Tables give the first electron affinity of antimony as 1.05 eV. Zinc has no positive first electron affinity: its atomic anion is unbound. Europium's first electron affinity is 0.12 eV. The element nickel has a first electron affinity of 1.16 eV. For hydrogen, the first electron affinity is 0.75 eV. The measured first electron affinity of fluorine is 3.40 eV.